Simulation summary

| Compound | System | Functional | Lowest q = 0 optical phonon frequency ν$_{opt}$ (minus sign if imaginary) [cm^-1] | Average high-frequency dielectric constant | Zero-frequency electronic refractive index (directional average) | expt. |
|---|---|---|---|---|---|---|
| rutile GeO$_2$ | +3% shear strain between [001] and [110] | SOGGA11 | 161.4 | 4.123 | 2.031 | unstrained GeO2 (P42/mnm): electronic permittivity = 4.1 (in the basal plane); unstrained GeO2 (tetragonal, rutile, P42/mnm): refractive index = 2.05 |